Crystal	Symmetry	Theory	Result	lab value
YNiSb	P63/mmc, No. 194	DFT-r2SCAN	atomic volume 21.1 Å3/atom	YNiSb (F-43m): volume = 20.96 Å³/atom (diffraction)
BaMgAg	P-62m, No. 189	DFT-r2SCAN	maximum ρλ over the transport axes 29.3 ×10⁻¹⁶ Ω m²	-